Calculated properties

Measurements on LuVO4 (I41/amd) find a linear thermal expansion coefficient of 6.34 10⁻⁶/K (zircon, 298 to 1273 K, average over axes, high-temperature XRD). When zircon-type LuVO4 in I4_1/amd is calculated with DFT (PBEsol), the lowest zone-centre optic mode frequency (negative when imaginary) is 89.92 cm-1, the mean linear expansion coefficient α at room temperature is 3.861 ppm/°C, the mean Gruneisen parameter ⟨γ⟩ (300 K) is 0.694, the C_P(T = 300 K) is 112.20 J/(mol K) and the third-law entropy at 298.15 K is 122.40 J/(mol K).

We ran PET-OMAD-S (machine-learned potential) on Heusler NbRu2Al (at 12 gigapascals) and found that its lowest zone-centre optic mode frequency (negative when imaginary) is 229.0 cm-1, its mean linear expansion coefficient α at room temperature is 5.361 ppm/°C, its mean Gruneisen parameter ⟨γ⟩ (300 K) is 1.693, its C_P(T = 300 K) is 89.36 J/(mol K) and its third-law entropy at 298.15 K is 95.08 J/(mol K).

We ran PET-OMAD-S (machine-learned potential) on antiperovskite CdCNi3 and found that its lowest zone-centre optic mode frequency (negative when imaginary) is 133.0 cm-1, its mean linear expansion coefficient α at room temperature is 10.40 ppm/°C, its mean Gruneisen parameter ⟨γ⟩ (300 K) is 1.910, its C_P(T = 300 K) is 109.00 J/(mol K) and its third-law entropy at 298.15 K is 140.60 J/(mol K).

We ran PET-OMAD-S (machine-learned potential) on MgZn2Se2Te in P3m1 and found that its lowest zone-centre optic mode frequency (negative when imaginary) is 37.60 cm-1, its mean linear expansion coefficient α at room temperature is 7.356 ppm/°C, its mean Gruneisen parameter ⟨γ⟩ (300 K) is 0.733, its C_P(T = 300 K) is 142.32 J/(mol K) and its third-law entropy at 298.15 K is 224.88 J/(mol K).

When C15 TaV2 in Fd-3m is calculated with DFT (PBEsol), the lowest zone-centre optic mode frequency (negative when imaginary) is 155.7 cm-1, the mean linear expansion coefficient α at room temperature is 6.442 ppm/°C, the mean Gruneisen parameter ⟨γ⟩ (300 K) is 1.516, the C_P(T = 300 K) is 72.00 J/(mol K) and the third-law entropy at 298.15 K is 90.78 J/(mol K).

We ran PET-OMAD-S (machine-learned potential) on W3Ni in Pm-3m and found that its lowest zone-centre optic mode frequency (negative when imaginary) is 137.3 cm-1, its mean linear expansion coefficient α at room temperature is 6.957 ppm/°C, its mean Gruneisen parameter ⟨γ⟩ (300 K) is 1.741, its C_P(T = 300 K) is 96.48 J/(mol K) and its third-law entropy at 298.15 K is 144.44 J/(mol K).

We ran PET-OMAD-S (machine-learned potential) on BaAgAs in P6_3/mmc and found that its lowest zone-centre optic mode frequency (negative when imaginary) is 62.43 cm-1, its mean linear expansion coefficient α at room temperature is 17.83 ppm/°C, its linear thermal expansivity normal to the c-axis at room temperature is 8.648 ppm/°C, its α_c at room temperature is 36.19 ppm/°C, its mean Gruneisen parameter ⟨γ⟩ (300 K) is 1.641 and its C_P(T = 300 K) is 75.06 J/(mol K).

When Ti2RuCu in P4/mmm is calculated with DFT (PBEsol), the lowest zone-centre optic mode frequency (negative when imaginary) is 146.9 cm-1, the mean linear expansion coefficient α at room temperature is 9.751 ppm/°C, the mean Gruneisen parameter ⟨γ⟩ (300 K) is 1.867, the C_P(T = 300 K) is 96.84 J/(mol K) and the third-law entropy at 298.15 K is 126.76 J/(mol K).

We ran DFT (PBEsol) on Ti2RuAl in P4/mmm and found that its lowest zone-centre optic mode frequency (negative when imaginary) is 173.9 cm-1, its mean linear expansion coefficient α at room temperature is 10.25 ppm/°C, its mean Gruneisen parameter ⟨γ⟩ (300 K) is 1.893, its C_P(T = 300 K) is 94.80 J/(mol K) and its third-law entropy at 298.15 K is 112.68 J/(mol K).

Experiment gives AgGaS2 (I-42d) a linear thermal expansion coefficient of 3.33 10⁻⁶/K (chalcopyrite, 301 K, average over axes, X-ray powder diffraction), a heat capacity of 97.6 J/(mol K) (292 K) and a standard entropy of 145.1 J/(mol K) (298 K, EMF). We ran DFT (PBEsol) on chalcopyrite AgGaS2 in I-42d and found that its lowest zone-centre optic mode frequency (negative when imaginary) is 34.81 cm-1, its mean linear expansion coefficient α at room temperature is 5.445 ppm/°C, its mean Gruneisen parameter ⟨γ⟩ (300 K) is 0.656, its C_P(T = 300 K) is 91.16 J/(mol K) and its third-law entropy at 298.15 K is 136.08 J/(mol K).

As measured, CuGaTe2 (I-42d) has a linear thermal expansion coefficient of 6.9 10⁻⁶/K (chalcopyrite, 300 K). When chalcopyrite CuGaTe2 is calculated with PET-OMAD-S (machine-learned potential), the lowest zone-centre optic mode frequency (negative when imaginary) is 50.28 cm-1, the mean linear expansion coefficient α at room temperature is 8.525 ppm/°C, the mean Gruneisen parameter ⟨γ⟩ (300 K) is 0.919, the C_P(T = 300 K) is 96.64 J/(mol K) and the third-law entropy at 298.15 K is 164.00 J/(mol K).

We ran DFT (PBEsol) on PtGa in P2_13 and found that its lowest zone-centre optic mode frequency (negative when imaginary) is 73.49 cm-1, its mean linear expansion coefficient α at room temperature is 12.09 ppm/°C, its mean Gruneisen parameter ⟨γ⟩ (300 K) is 2.615, its C_P(T = 300 K) is 49.56 J/(mol K) and its third-law entropy at 298.15 K is 77.18 J/(mol K).

When KZnAs in P6_3/mmc is calculated with DFT (PBEsol), the lowest zone-centre optic mode frequency (negative when imaginary) is 45.50 cm-1, the mean linear expansion coefficient α at room temperature is 20.72 ppm/°C, the linear thermal expansivity normal to the c-axis at room temperature is 8.872 ppm/°C, the α_c at room temperature is 44.42 ppm/°C, the mean Gruneisen parameter ⟨γ⟩ (300 K) is 1.234 and the C_P(T = 300 K) is 73.53 J/(mol K).

When Sr2Si in Pnma is calculated with DFT (PBEsol), the lowest zone-centre optic mode frequency (negative when imaginary) is 61.76 cm-1, the mean linear expansion coefficient α at room temperature is 16.50 ppm/°C, the mean Gruneisen parameter ⟨γ⟩ (300 K) is 1.195, the C_P(T = 300 K) is 73.44 J/(mol K) and the third-law entropy at 298.15 K is 121.92 J/(mol K).

We ran DFT (PBEsol) on IrCuAl2 in P4/mmm and found that its lowest zone-centre optic mode frequency (negative when imaginary) is 122.8 cm-1, its mean linear expansion coefficient α at room temperature is 11.78 ppm/°C, its mean Gruneisen parameter ⟨γ⟩ (300 K) is 2.218, its C_P(T = 300 K) is 93.20 J/(mol K) and its third-law entropy at 298.15 K is 116.80 J/(mol K).

We ran DFT (PBEsol) on AlBP2 in R3m and found that its lowest zone-centre optic mode frequency (negative when imaginary) is 128.8 cm-1, its mean linear expansion coefficient α at room temperature is 4.006 ppm/°C, its linear thermal expansivity normal to the c-axis at room temperature is 5.112 ppm/°C, its α_c at room temperature is 1.795 ppm/°C, its mean Gruneisen parameter ⟨γ⟩ (300 K) is 0.654 and its C_P(T = 300 K) is 74.76 J/(mol K).

When famatinite-type InGa3P4 is calculated with PET-OMAD-S (machine-learned potential), the lowest zone-centre optic mode frequency (negative when imaginary) is 77.46 cm-1, the mean linear expansion coefficient α at room temperature is 4.759 ppm/°C, the mean Gruneisen parameter ⟨γ⟩ (300 K) is 0.618, the C_P(T = 300 K) is 177.92 J/(mol K) and the third-law entropy at 298.15 K is 231.68 J/(mol K).

When PtCu2 in Fd-3m is calculated with PET-OMAD-S (machine-learned potential), the lowest zone-centre optic mode frequency (negative when imaginary) is 58.96 cm-1, the mean linear expansion coefficient α at room temperature is 13.93 ppm/°C, the mean Gruneisen parameter ⟨γ⟩ (300 K) is 2.678, the C_P(T = 300 K) is 72.90 J/(mol K) and the third-law entropy at 298.15 K is 110.04 J/(mol K).

When CuAu-ordered GaAlN2 is calculated with DFT (PBEsol), the lowest zone-centre optic mode frequency (negative when imaginary) is 251.5 cm-1, the mean linear expansion coefficient α at room temperature is 3.416 ppm/°C, the mean Gruneisen parameter ⟨γ⟩ (300 K) is 0.795, the C_P(T = 300 K) is 66.24 J/(mol K) and the third-law entropy at 298.15 K is 53.64 J/(mol K).

When HfSiO4 (I41/amd) is measured, the linear thermal expansion coefficient is 3.6 10⁻⁶/K (298 to 1573 K, XRD). We ran DFT (PBEsol) on HfSiO4 in I4_1/amd and found that its lowest zone-centre optic mode frequency (negative when imaginary) is 135.6 cm-1, its mean linear expansion coefficient α at room temperature is 2.757 ppm/°C, its mean Gruneisen parameter ⟨γ⟩ (300 K) is 0.739, its C_P(T = 300 K) is 101.04 J/(mol K) and its third-law entropy at 298.15 K is 91.20 J/(mol K).

Measurements on Ag2O (Pn-3m) find a heat capacity of 65.86 J/(mol K) (298 K). When hexagonal Ag2O in P-3m1 is calculated with DFT (PBEsol), the lowest zone-centre optic mode frequency (negative when imaginary) is 129.3 cm-1, the mean linear expansion coefficient α at room temperature is 17.61 ppm/°C, the linear thermal expansivity normal to the c-axis at room temperature is 19.93 ppm/°C, the α_c at room temperature is 12.97 ppm/°C, the mean Gruneisen parameter ⟨γ⟩ (300 K) is 2.155 and the C_P(T = 300 K) is 73.71 J/(mol K).

As measured, CdCO3 (R-3c) has a linear thermal expansion coefficient of -2.13 10⁻⁶/K (calcite type, in the basal plane, 298 K), a heat capacity of 82 J/(mol K) (298 K) and a standard entropy of 25.2 cal/(mol K) (298 K). We ran DFT (PBEsol) on otavite (CdCO3) in R-3c and found that its lowest zone-centre optic mode frequency (negative when imaginary) is 89.05 cm-1, its mean linear expansion coefficient α at room temperature is 8.243 ppm/°C, its mean Gruneisen parameter ⟨γ⟩ (300 K) is 1.009, its C_P(T = 300 K) is 81.85 J/(mol K) and its third-law entropy at 298.15 K is 98.00 J/(mol K).

We ran PET-OMAD-S (machine-learned potential) on CuAu3 in Pm-3m and found that its lowest zone-centre optic mode frequency (negative when imaginary) is 85.32 cm-1, its mean linear expansion coefficient α at room temperature is 17.01 ppm/°C, its mean Gruneisen parameter ⟨γ⟩ (300 K) is 3.082, its C_P(T = 300 K) is 102.08 J/(mol K) and its third-law entropy at 298.15 K is 177.68 J/(mol K).

We ran PET-OMAD-S (machine-learned potential) on Ba2CuO2Cl in R-3m and found that its lowest zone-centre optic mode frequency (negative when imaginary) is 41.56 cm-1, its mean linear expansion coefficient α at room temperature is 13.26 ppm/°C, its mean Gruneisen parameter ⟨γ⟩ (300 K) is 1.143, its C_P(T = 300 K) is 136.26 J/(mol K) and its third-law entropy at 298.15 K is 209.58 J/(mol K).